Calculated properties

rock-salt NbC (space group Fm-3m), at 5 GPa by PET-OMAD-S (machine-learned potential) -> G_VRH 143.1 GPa, isotropic Young's modulus in the Voigt–Reuss–Hill (VRH) scheme 368.6 GPa, c11 588.5 GPa, c12 141.0 GPa, c44 105.2 GPa, polycrystalline Poisson's ratio ν (Hill average) 0.288; vs expt.: NbC (B1, Fm-3m) at ambient pressure: shear modulus = 188 GPa (300 K); NbC (Fm-3m) at ambient pressure: Young's modulus = 429 GPa (polycrystal, 300 K, nanoindentation), Poisson's ratio = 0.229; NbC (rock salt, Fm-3m) at ambient pressure: C11 = 620 GPa (single crystal), C12 = 200 GPa (single crystal), C44 = 150 GPa (single crystal)